Calculated properties

Task: estimate the MACE-MPA-0 (machine-learned potential) result for Cs4RbCuO2Te [P4/mmm].
Answer: lowest optical phonon at the zone centre (negative if imaginary) 28.49 cm⁻¹

Task: estimate the PET-OMat-S (machine-learned potential) result for Be4ZnSe5 [R3m].
Answer: lowest optical phonon at the zone centre (negative if imaginary) 50.10 cm⁻¹, mean lattice thermal conductivity at 300 K 26.60 W/(m K), lattice thermal conductivity across the c axis at 300 K 33.40 W/(m K), lattice thermal conductivity along the c axis at 300 K 13.00 W/(m K) and mean lattice thermal conductivity at 300 K with a single isotope of each element 33.26 W/(m K)

Q: What does GGA-PBEsol give for BeZnTe2 [P-4m2] (+1.6% axial strain in the [110] direction)?
A: The lowest optical phonon at the zone centre (negative if imaginary) is 71.47 cm⁻¹, the mean electronic relative permittivity is 8.236, the mean lattice thermal conductivity at 300 K is 20.55 W/(m K), the lattice thermal conductivity across the c axis at 300 K is 21.68 W/(m K), the lattice thermal conductivity along the c axis at 300 K is 18.29 W/(m K) and the mean lattice thermal conductivity at 300 K with a single isotope of each element is 22.35 W/(m K).

Q: What does LDA give for Cs2Na2HgSb2 [R-3m]?
A: The lowest optical phonon at the zone centre (negative if imaginary) is 23.68 cm⁻¹.

Q: What does r²SCAN give for Mg2PbGePAs3 [P1] (with the lattice vectors of Mg2SnPbPAs3)?
A: The lowest optical phonon at the zone centre (negative if imaginary) is 67.84 cm⁻¹.

Task: estimate the r²SCAN result for MgSnP2O8 [C2/m] (-1.5% biaxial strain in the (100) plane, other dimensions held).
Answer: lowest optical phonon at the zone centre (negative if imaginary) 160.7 cm⁻¹, mean electronic relative permittivity 2.899 and long-wavelength refractive index (mean over directions) 1.703

Task: estimate the vdW-DF-C09 result for WMoS4 [R3m].
Answer: lowest optical phonon at the zone centre (negative if imaginary) 38.62 cm⁻¹

Task: estimate the GGA-PBEsol result for CaReF6 [R-3m] (with the lattice vectors of SrReF6).
Answer: lowest optical phonon at the zone centre (negative if imaginary) 78.71 cm⁻¹

Task: estimate the GGA-PBEsol result for Ni2SiGe [Fm-3m] (pressurized to 4 GPa).
Answer: lowest optical phonon at the zone centre (negative if imaginary) 136.2 cm⁻¹

Q: What does GGA-PBEsol give for Ba2Zn2SiIn [P-6m2]?
A: The lowest optical phonon at the zone centre (negative if imaginary) is 47.34 cm⁻¹.

Q: What does GGA-PBEsol give for Sc5PtAg4 [P4/mmm]?
A: The lowest optical phonon at the zone centre (negative if imaginary) is 47.48 cm⁻¹.

Q: What does PET-MAD-S 1.6 (machine-learned potential) give for Hf4RhCu [P4/mmm]?
A: The lowest optical phonon at the zone centre (negative if imaginary) is 59.32 cm⁻¹.

Task: estimate the r²SCAN result for CdIn4As4S [R3m].
Answer: lowest optical phonon at the zone centre (negative if imaginary) 30.31 cm⁻¹, mean lattice thermal conductivity at 300 K 13.94 W/(m K), lattice thermal conductivity across the c axis at 300 K 15.02 W/(m K) and mean lattice thermal conductivity at 300 K with a single isotope of each element 14.07 W/(m K)

Q: What does GGA-PBEsol give for AuNiO2 [P63/mmc] (on the lattice of AuRhO2)?
A: The lowest optical phonon at the zone centre (negative if imaginary) is 54.55 cm⁻¹.

Task: estimate the GGA-PBEsol result for rhombohedral LaAlO3 [R-3c] (+2% uniaxial strain along [11-20]).
Answer: lowest optical phonon at the zone centre (negative if imaginary) 64.85 cm⁻¹, mean lattice thermal conductivity at 300 K 9.409 W/(m K) and mean lattice thermal conductivity at 300 K with a single isotope of each element 9.416 W/(m K)
Experimentally, unstrained LaAlO3 (R-3c) has a thermal conductivity of 9 W/(m K) (295 K).

Q: What does WC give for Ag2Al [Cmmm]?
A: The lowest optical phonon at the zone centre (negative if imaginary) is 72.76 cm⁻¹.